First-principles data

* AgInSeS (I212121): HSE calculated band gap 1.23 eV
* tetragonal Zr$_3$GeO$_8$ (I$\bar{4}$2m): HSE calculated band gap 5.77 eV
* orthorhombic ordered AlAs$_{0.6}$Sb$_{0.4}$ (Imm2), (010) slab, 10.4 Å thick layer: PBEsol+D3 calculated band gap 0.55 eV
* trigonal AlSiO$_3$ (P$\bar{3}$1m), (0001)-plane biaxial strain: +1%: GGA-PBEsol calculated band gap 5.09 eV
* trigonal BaPt$_2$O$_6$ (P$\bar{3}$1m): HSE calculated band gap 0.00 eV
* CaAs2Se4 (Pc): r²SCAN calculated band gap 1.39 eV
* rhombohedral Al4C3 (R-3m), -1.5% uniaxial strain along [1-100]: TPSS calculated band gap 1.12 eV; vs experiment: unstrained Al4C3 (R-3m): band gap = 2.3 eV (single crystal, optical absorption)
* Nowotny–Juza LiZnN, at the r2SCAN geometry: HISS calculated band gap 2.67 eV; vs experiment: band gap = 1.98 eV (photoacoustic spectroscopy)
* monoclinic Na$_2$YBiTe$_4$ (P2/m): evGW@r2SCAN calculated band gap 2.23 eV
* rhombohedral ZnMnF$_6$ (R$\bar{3}$): HSE calculated band gap 4.85 eV
* orthorhombic In$_3$WN$_5$ (Pnma): r²SCAN calculated band gap 0.81 eV
* monoclinic Fe$_3$Ni$_7$ (C2/m), (001)-plane biaxial strain: +1.5%: HSE03 calculated band gap 0.00 eV